Li2SiSeS2 [#36] by r²SCAN shifted to the HSE06 gap => refractive index at 589 nm for light polarized along a 2.15, refractive index n along [010] at λ = 589 nm 2.16, c-axis refractive index at 589 nm 2.24
Ag5BiF8 [#119] by r²SCAN shifted to the HSE06 gap => n_⊥c (λ = 589 nm) 1.91, c-axis refractive index at 589 nm 1.94
K2CuCl3 [#62] by r²SCAN+rVV10 shifted to the HSE06 gap => refractive index at 589 nm for light polarized along a 1.69, refractive index n along [010] at λ = 589 nm 1.72, c-axis refractive index at 589 nm 1.69
C26H32N4O8Zn [#2] by r²SCAN+rVV10 shifted to the HSE06 gap => refractive index at 51° from [001] at a wavelength of 589 nm 1.54, 589 nm refractive index along an indicatrix axis inclined at 28° to b 1.82, refractive index n at 28° from [100] (λ = 589 nm) 1.86
VOF [#62] by r²SCAN+U shifted to the HSE06 gap => refractive index at 589 nm for light polarized along a 2.12, refractive index n along [010] at λ = 589 nm 2.05, c-axis refractive index at 589 nm 2.00
BaTiF6 [R-3m] by r²SCAN shifted to the HSE06 gap => n_⊥c (λ = 589 nm) 1.60, c-axis refractive index at 589 nm 1.62
K2AsOF5 [#107] by r²SCAN shifted to the HSE06 gap => n_⊥c (λ = 589 nm) 1.45, c-axis refractive index at 589 nm 1.48
Na2Ca2US6 [#12] by r²SCAN+rVV10 shifted to the HSE06 gap => refractive index at 589 nm for light polarized nearly perpendicular to the ab plane 2.34, refractive index n at 8° from [100] (λ = 589 nm) 2.46, refractive index n along [010] at λ = 589 nm 2.52
NiFeO(PO4) [#62] by r²SCAN+U shifted to the HSE06 gap => refractive index at 589 nm for light polarized along a 2.07, refractive index n along [010] at λ = 589 nm 1.89, c-axis refractive index at 589 nm 1.92
CsScGe2Br8 [#147] by r²SCAN+rVV10 shifted to the HSE06 gap => n_⊥c (λ = 589 nm) 2.19, c-axis refractive index at 589 nm 2.09
double perovskite La2CoRuO6 by r²SCAN+U shifted to the HSE06 gap => refractive index n at 6° from [100] (λ = 589 nm) 2.39, refractive index n along [010] at λ = 589 nm 2.46, refractive index at 589 nm for light polarized nearly perpendicular to the ab plane 2.51
K2PdF6 [P-3m1] by r²SCAN shifted to the HSE06 gap => n_⊥c (λ = 589 nm) 1.67, c-axis refractive index at 589 nm 1.63
Na2LiScCl6 [#146] by r²SCAN shifted to the HSE06 gap => n_⊥c (λ = 589 nm) 1.72, c-axis refractive index at 589 nm 1.73
ErAl3C3 [#194] by r²SCAN shifted to the HSE06 gap => n_⊥c (λ = 589 nm) 3.50, c-axis refractive index at 589 nm 3.88
RbCrF4 [C2/c] by r²SCAN+U shifted to the HSE06 gap => refractive index at 3° from [001] at a wavelength of 589 nm 1.51, refractive index n along [010] at λ = 589 nm 1.51, refractive index nearly perpendicular to (100) at a wavelength of 589 nm 1.55
CdZn(SeCN)4 [#82] by r²SCAN shifted to the HSE06 gap => n_⊥c (λ = 589 nm) 2.05, c-axis refractive index at 589 nm 1.94
(NH4)2CuF4·2H2O [C2/c] by r²SCAN+rVV10 shifted to the HSE06 gap => refractive index n at 13° from [100] (λ = 589 nm) 1.42, refractive index n along [010] at λ = 589 nm 1.46, refractive index at 30° from [001] at a wavelength of 589 nm 1.46
wurtzite LiCl by r²SCAN shifted to the HSE06 gap => n_⊥c (λ = 589 nm) 1.59, c-axis refractive index at 589 nm 1.60; vs lab value: LiCl (Fm-3m): refractive index 1.662 (at 589.3 nm, immersion method); LiCl (rocksalt, Fm-3m): refractive index 1.66 (single crystal)
CsB3O5 [P212121] by r²SCAN shifted to the HSE06 gap => refractive index at 589 nm for light polarized along a 1.57, refractive index n along [010] at λ = 589 nm 1.60, c-axis refractive index at 589 nm 1.56
Rb3LaPm2O6 [#12] by r²SCAN shifted to the HSE06 gap => n(589 nm, E ⊥ ab) 1.83, refractive index at 589 nm for light polarized along a 1.91, refractive index n along [010] at λ = 589 nm 1.91
Ag3Fe(AsO4)2 [#12] by r²SCAN+U shifted to the HSE06 gap => refractive index n along [010] at λ = 589 nm 2.11, refractive index n at 30° from [100] (λ = 589 nm) 2.12, refractive index at 26° from [001] at a wavelength of 589 nm 2.14
Cs2HgBr4 [#62] by r²SCAN+rVV10 shifted to the HSE06 gap => refractive index at 589 nm for light polarized along a 1.89, refractive index n along [010] at λ = 589 nm 1.88, c-axis refractive index at 589 nm 1.84
AuScAs2O7 [#5] by r²SCAN shifted to the HSE06 gap => refractive index n at 29° from [100] (λ = 589 nm) 1.92, refractive index n along [010] at λ = 589 nm 1.96, refractive index at 41° from [001] at a wavelength of 589 nm 2.00
Rb2Li2ZrO4 [#12] by r²SCAN shifted to the HSE06 gap => c-axis refractive index at 589 nm 1.80, refractive index n along [010] at λ = 589 nm 1.86, refractive index n at 589 nm for polarisation normal to (100) 1.87
C14H10Br2CoN2S2 [P2/c] by r²SCAN+rVV10 shifted to the HSE06 gap => refractive index n at 15° from [100] (λ = 589 nm) 1.69, refractive index at 38° from [001] at a wavelength of 589 nm 1.96, refractive index n along [010] at λ = 589 nm 1.97
V(SO4)2 [#1] by r²SCAN+U shifted to the HSE06 gap => 589 nm refractive index along an indicatrix axis inclined at 65° to b 1.92, refractive index n at 27° from [100] (λ = 589 nm) 1.98, refractive index at 17° from [001] at a wavelength of 589 nm 2.15
SrCa2Bi2 [#164] by r²SCAN shifted to the HSE06 gap with spin–orbit coupling => n_⊥c (λ = 589 nm) 3.62, c-axis refractive index at 589 nm 3.94
KNa2AgCl4 [#63] by r²SCAN+rVV10 shifted to the HSE06 gap => refractive index at 589 nm for light polarized along a 1.68, refractive index n along [010] at λ = 589 nm 1.69, c-axis refractive index at 589 nm 1.67
TlTbSe2 [#166] by r²SCAN+rVV10 shifted to the HSE06 gap => n_⊥c (λ = 589 nm) 2.99, c-axis refractive index at 589 nm 3.11
Sr3MnSnO7 [#107] by r²SCAN+U shifted to the HSE06 gap => n_⊥c (λ = 589 nm) 2.56, c-axis refractive index at 589 nm 2.18
Na3ScCr2Te6 [#12] by r²SCAN+rVV10 shifted to the HSE06 gap => n(589 nm, E ⊥ ab) 3.06, refractive index n along [010] at λ = 589 nm 3.63, refractive index at 589 nm for light polarized along a 3.65
Ba6Mg7H26 [Immm] by r²SCAN shifted to the HSE06 gap => refractive index at 589 nm for light polarized along a 2.05, refractive index n along [010] at λ = 589 nm 2.04, c-axis refractive index at 589 nm 2.04